Calculated properties

Crystal & Symmetry & System & measured & Functional & Result \\
\hline
W3VS8 & P-6m2 & on the lattice of W3VSe8 & - & PBEsol+DMFT & γ 15.71 mJ/(mol K²) \\
Mg$_{2}$Co$_{3}$O$_{8}$ & P6$_{3}$mc & - & - & r²SCAN+U & vib. entropy (50 K) 5 J/(mol K); vib. entropy (100 K) 25 J/(mol K); vib. entropy (200 K) 94 J/(mol K); vib. entropy (298 K) 169 J/(mol K); vib. entropy (600 K) 352 J/(mol K); vib. entropy (1000 K) 507 J/(mol K) \\
Ba2Pt2Ge & C2/c & - & - & DFT-r2SCAN & energy above the ground-state hull 136 meV/atom; cohesive energy of the solid 4.70 eV per atom; total density of states (TDOS) at E$_{F}$ 0.44 per eV per atom; bare Sommerfeld coefficient 5.25 mJ/(mol K²); calculated density 9.51 g cm⁻³; energy of formation including the spin-orbit interaction -0.804 eV per atom \\
ScRh$_{5}$Sb & P4/mmm & - & - & PBEsol+DMFT & γ 19.740 mJ/(mol K²) \\
CaIrGa$_{4}$ & Pmma & - & - & DFT-r2SCAN & energy above the ground-state hull 42 meV/atom; cohesive energy of the solid 3.98 eV per atom; total density of states (TDOS) at E$_{F}$ 0.21 per eV per atom; bare Sommerfeld coefficient 2.94 mJ/(mol K²); calculated density 7.75 g cm⁻³; energy of formation including the spin-orbit interaction -0.548 eV per atom \\
Y2In & P63/mmc & - & - & DFT-r2SCAN & energy above the ground-state hull 0.0 meV/atom; cohesive energy of the solid 4.04 eV per atom; total density of states (TDOS) at E$_{F}$ 0.59 per eV per atom; bare Sommerfeld coefficient 4.17 mJ/(mol K²); calculated density 5.70 g cm⁻³ \\
NbFeP & Pnma & - & - & DFT-r2SCAN & energy above the ground-state hull 0.0 meV/atom; cohesive energy of the solid 5.61 eV per atom; total density of states (TDOS) at E$_{F}$ 0.26 per eV per atom; bare Sommerfeld coefficient 1.83 mJ/(mol K²); calculated density 7.91 g cm⁻³ \\
Rb3GaCr2Cl9 & P-3m1 & - & - & r²SCAN+U+rVV10 & energy above the ground-state hull 55 meV/atom; total density of states (TDOS) at E$_{F}$ 0.10 per eV per atom; bare Sommerfeld coefficient 3.6 mJ/(mol K²); calculated density 3.34 g cm⁻³ \\
Pt$_{2}$NiAg$_{3}$ & C2/m & lattice parameters set to Pt$_{2}$NiCu$_{3}$ values & - & PBEsol+DMFT & γ 9.180 mJ/(mol K²) \\
Ti$_{2}$GeC MAX phase & - & - & Sommerfeld coefficient 4.8 mJ/(mol K²) (at low temperatures, from the heat capacity), density 5.68 g/cm³ (theoretical density from lattice parameters) & DFT-r2SCAN & energy above the ground-state hull 0.0 meV/atom; cohesive energy of the solid 6.10 eV per atom; total density of states (TDOS) at E$_{F}$ 0.39 per eV per atom; bare Sommerfeld coefficient 3.72 mJ/(mol K²); calculated density 5.63 g cm⁻³ \\
Ba$_{2}$MgPt$_{4}$Zn$_{3}$ & P-4m2 & - & - & DFT-r2SCAN & energy above the ground-state hull 41 meV/atom; cohesive energy of the solid 4.02 eV per atom; total density of states (TDOS) at E$_{F}$ 0.33 per eV per atom; bare Sommerfeld coefficient 7.7 mJ/(mol K²); calculated density 10.09 g cm⁻³; energy of formation including the spin-orbit interaction -0.691 eV per atom \\
ruthenium monoboride (RuB) & P-6m2 & under 4.5 GPa pressure & - & PBEsol+DMFT & γ 1.344 mJ/(mol K²) \\
InGa2Al2As5 & Imm2 & - & - & DFT-r2SCAN & frequency of the lowest Γ-point optical mode (negative values denote imaginary frequencies) 56.95 cm⁻¹; average linear CTE at 300 K 4.966 ×10⁻⁶ K⁻¹; overall Grueneisen parameter (T = 300 K) 0.663; heat capacity at constant pressure (300 K) 228.8 J/(mol K); S at 298.15 K 314.1 J/(mol K) \\
NbCrGe & P-62m & - & - & DFT-r2SCAN & energy above the ground-state hull 3 meV/atom; cohesive energy of the solid 4.90 eV per atom; total density of states (TDOS) at E$_{F}$ 0.76 per eV per atom; bare Sommerfeld coefficient 5.37 mJ/(mol K²); calculated density 7.75 g cm⁻³ \\
Sr3ThTe7 & Imm2 & - & - & r²SCAN+rVV10 & energy above the ground-state hull 77 meV/atom; cohesive energy of the solid 4.15 eV per atom; total density of states (TDOS) at E$_{F}$ 0.27 per eV per atom; bare Sommerfeld coefficient 6.9 mJ/(mol K²); calculated density 5.93 g cm⁻³; energy of formation including the spin-orbit interaction -1.446 eV per atom \\
Sc3Ag9Zn2 & Immm & - & - & DFT-r2SCAN & energy above the ground-state hull 143 meV/atom; cohesive energy of the solid 3.00 eV per atom; total density of states (TDOS) at E$_{F}$ 0.60 per eV per atom; bare Sommerfeld coefficient 19.9 mJ/(mol K²); calculated density 7.94 g cm⁻³ \\
Hf$_{4}$BSe$_{5}$ & C2/m & - & - & DFT-r2SCAN & energy above the ground-state hull 39 meV/atom; cohesive energy of the solid 5.80 eV per atom; total density of states (TDOS) at E$_{F}$ 0.25 per eV per atom; bare Sommerfeld coefficient 5.9 mJ/(mol K²); calculated density 8.67 g cm⁻³; energy of formation including the spin-orbit interaction -1.367 eV per atom \\
trititanium aluminide (Ti3Al) & I4/mmm & - & Ti3Al (D0_19, P63/mmc): linear thermal expansion coefficient 12 10⁻⁶/K & PET-OMAD-S (machine-learned potential) & frequency of the lowest Γ-point optical mode (negative values denote imaginary frequencies) 190.9 cm⁻¹; average linear CTE at 300 K 10.36 ×10⁻⁶ K⁻¹; overall Grueneisen parameter (T = 300 K) 1.409; heat capacity at constant pressure (300 K) 92.28 J/(mol K); S at 298.15 K 107.36 J/(mol K) \\
Mg$_{4}$PdPtGe$_{2}$ & P-6m2 & - & - & DFT-r2SCAN & energy above the ground-state hull 47 meV/atom; cohesive energy of the solid 3.57 eV per atom; total density of states (TDOS) at E$_{F}$ 0.21 per eV per atom; bare Sommerfeld coefficient 4.00 mJ/(mol K²); calculated density 6.38 g cm⁻³; energy of formation including the spin-orbit interaction -0.515 eV per atom \\
Co2PtCu8 & C2/m & - & - & PBEsol+DMFT & γ 95.73 mJ/(mol K²) \\
EuCu(CO$_{3}$)$_{2}$ & C2/c & - & - & DFT-r2SCAN & energy above the ground-state hull 0.0 meV/atom; cohesive energy of the solid 5.66 eV per atom; total density of states (TDOS) at E$_{F}$ 0.76 per eV per atom; bare Sommerfeld coefficient 17.9 mJ/(mol K²); calculated density 4.95 g cm⁻³ \\
Ga$_{3}$O$_{4}$ & C2/m & - & - & PET-MAD, harmonic, on a structure that the potential relaxed and DFT didn't & edge ratio ν$_{high}$/ν$_{low}$ of the lowest-lying vibrational band gap predicted by an ML potential (1 for a gapless spectrum) 1; E$_{ZP}$ (ML potential) 69.8 meV/atom; vibrational entropy at 298 K by a learned potential 127.4 J/(mol K) \\
ErZnAsO & P4/nmm & - & - & DFT-r2SCAN & C$_{V}$ at 50 K 28.4 J/(mol K); C$_{V}$ at 100 K 56.4 J/(mol K); C$_{V}$ at 200 K 80.0 J/(mol K); C$_{V}$ at 298 K 89.2 J/(mol K); C$_{V}$ at 600 K 96.8 J/(mol K); C$_{V}$ at 1000 K 98.8 J/(mol K) \\
K$_{2}$Tl$_{2}$Te$_{2}$Se & C2/m & - & - & r²SCAN+rVV10 & energy above the ground-state hull 59 meV/atom; cohesive energy of the solid 2.75 eV per atom; total density of states (TDOS) at E$_{F}$ 0.03 per eV per atom; bare Sommerfeld coefficient 0.49 mJ/(mol K²); calculated density 5.19 g cm⁻³; energy of formation including the spin-orbit interaction -0.702 eV per atom \\